Laboratory data

compound, source, unit cell volume [Å³]
"MgHo2Se4 (spinel, Fd-3m, 56 atoms per cell)", measured, 1513
"Tl2Ba2Ca3Cu4O12 (Tl2234, I4/mmm, 46 atoms per cell)", measured, 623.2
"Si2N2O (Cmc21, Z = 4, diffraction)", measured, 234
"Sr3Fe2O7 (n = 2 Ruddlesden-Popper, I4/mmm, 24 atoms per cell, ceramic, 298 K, oxygen-deficient (7-delta), in air, X-ray powder diffraction)", measured, 301.6
"ZnFe2O4 (spinel, Fd-3m, 56 atoms per cell, 293 K)", measured, 592.7
"Ge (Fd-3m, 8 atoms per cell)", measured, 181.3
"Cs3Ge4Au (Pmmn, Z = 2, diffraction)", measured, 571
"Pd3Sn (cubic (fcc), Pm-3m, 4 atoms per cell)", measured, 62.57